Calculated properties

## tetragonal Zn₂AuInTe₄(110) surface (No. 121)
r²SCAN results
specific surface energy: 0.26 J m-2

## gamma-tungstia, Oᵢ
HSE results
remark: further charges may be stable
transition level ε(+2/0) measured from the VBM: 1.69 eV
transition level ε(+2/0) measured down from the CBM: 1.22 eV
transition level ε(0/−2) measured from the VBM: 2.67 eV
transition level ε(0/−2) measured down from the CBM: 0.23 eV

## triclinic AuN₂Te (No. 2), electrons in the conduction band
HSE06 with spin–orbit coupling results
Seebeck coefficient α for a doping density of 1e+18/cm³ at 900 K: -652 μV/K
Seebeck coefficient α for a doping density of 1e+19/cm³ at 900 K: -536 μV/K
Seebeck coefficient α for a doping density of 1e+20/cm³ at 900 K: -339 μV/K
Seebeck coefficient α for a doping density of 1e+21/cm³ at 900 K: -142 μV/K

## C16H15N3O4 (P-1)
r2SCAN+rVV10 shifted to the HSE06 gap results
n (λ = 589 nm, E at 35° to c): 1.54
principal refractive index at 589 nm (29° from b): 1.95
principal refractive index at 589 nm (39° from a): 2.16

## hexagonal BaCdGe (No. 194)
r²SCAN results
real part of the dielectric constant at a wavelength of 633 nm: -1.3
imaginary part of the dielectric function at 633 nm: 17

## 2H-molybdenum(IV) selenide, based on the r²SCAN-rVV10 crystal structure
evGW0 results
theoretical bandgap: 1.31 eV
measured: band gap 1.08 eV (2H, 300 K, photocurrent spectroscopy)

## Sr2Pd5Si3 (Ibam)
r²SCAN results
DOS(EF): 0.41 per eV per atom

## trigonal Ca₂MgO₃(101̄2) surface (No. 164), top layer Ca₂MgO₃, then Ca₂MgO₃
r²SCAN results
outward displacement of the outermost Ca atoms relative to the slab centre: 0.06 Å
outward displacement of the outermost Mg atoms relative to the slab centre: -0.23 Å

## tetragonal MnIr₂Ga (No. 123)
HSE results
remark: without LO-TO splitting
ω_max(Γ): 276 1/cm

## orthorhombic Sr₅Sb₄ (No. 64)
r2SCAN+rVV10 results
second-order elastic constant C11: 70.9 GPa
second-order elastic constant C12: 16.5 GPa
second-order elastic constant C13: 16.7 GPa
second-order elastic constant C22: 72.2 GPa
second-order elastic constant C23: 24.0 GPa
second-order elastic constant C33: 71.1 GPa

## tetragonal ordered AgBr₀.₂I₀.₈ (No. 139), under biaxial strain of -2% in the (110) plane
DSH+SOC results
theoretical bandgap: 2.20 eV

## monoclinic Zn₂Si₂SbAs₃ (No. 5), electrons in the conduction band
HSE06 with spin–orbit coupling results
peak thermoelectric power factor per relaxation time at 300 K: 13 ×10¹⁰ W/(m K² s)
peak thermoelectric power factor per relaxation time at 600 K: 47 ×10¹⁰ W/(m K² s)
peak thermoelectric power factor per relaxation time at 900 K: 89 ×10¹⁰ W/(m K² s)